Calculated properties

Ba2AgO2F in R-3m by r2SCAN -> elastic constant C44 11.86 GPa, Poisson's ratio (Voigt–Reuss–Hill average) 0.382, longitudinal sound velocity v_l (polycrystalline) 3.565 km s⁻¹, v_t (polycrystal) 1.560 km s⁻¹, Debye temperature (elastic) 185.6 K
AsTa in I4_1md by r2SCAN -> elastic constant C44 91.85 GPa, largest normal-mode wavenumber at the simulation cell's Brillouin-zone center 274.3 cm-1, Poisson's ratio (Voigt–Reuss–Hill average) 0.267, longitudinal sound velocity v_l (polycrystalline) 5.176 km s⁻¹, v_t (polycrystal) 2.919 km s⁻¹, Debye temperature (elastic) 373.1 K
Al3PtW2 in R-3m by EAM (force field) (remark: doubtful: it relaxed to a cell whose proportions differ from the given one's by over 8%) -> elastic constant C44 65.12 GPa, Poisson's ratio (Voigt–Reuss–Hill average) 0.356, longitudinal sound velocity v_l (polycrystalline) 5.056 km s⁻¹, v_t (polycrystal) 2.389 km s⁻¹, Debye temperature (elastic) 317.8 K
K2InBiI6 in R3 by MACE-MPA-0 (machine-learned potential) -> elastic constant C44 5.56 GPa, Poisson's ratio (Voigt–Reuss–Hill average) 0.356, longitudinal sound velocity v_l (polycrystalline) 2.143 km s⁻¹, v_t (polycrystal) 1.013 km s⁻¹, Debye temperature (elastic) 92.43 K
AgCu2PTe4 in I-42m by PBEsol -> elastic constant C44 27.85 GPa, Poisson's ratio (Voigt–Reuss–Hill average) 0.345, longitudinal sound velocity v_l (polycrystalline) 3.739 km s⁻¹, v_t (polycrystal) 1.821 km s⁻¹, Debye temperature (elastic) 204.8 K
BiCs6SbSe6 in R3m by PET-OMAD-S (machine-learned potential) -> elastic constant C44 7.19 GPa, Poisson's ratio (Voigt–Reuss–Hill average) 0.281, longitudinal sound velocity v_l (polycrystalline) 2.029 km s⁻¹, v_t (polycrystal) 1.121 km s⁻¹, Debye temperature (elastic) 109.4 K
CNNbTi in P-3m1 by PET-MAD-S 1.6 (machine-learned potential) -> elastic constant C44 118.8 GPa, Poisson's ratio (Voigt–Reuss–Hill average) 0.242, longitudinal sound velocity v_l (polycrystalline) 8.520 km s⁻¹, v_t (polycrystal) 4.969 km s⁻¹, Debye temperature (elastic) 743.1 K [measured: CNNbTi (alloy, Fm-3m): Poisson's ratio = 0.22 (sound velocity)]
ScPd2Ga in P4/mmm by PET-OMAD-S (machine-learned potential) -> elastic constant C44 37.95 GPa, Poisson's ratio (Voigt–Reuss–Hill average) 0.392, longitudinal sound velocity v_l (polycrystalline) 4.370 km s⁻¹, v_t (polycrystal) 1.840 km s⁻¹, Debye temperature (elastic) 246.5 K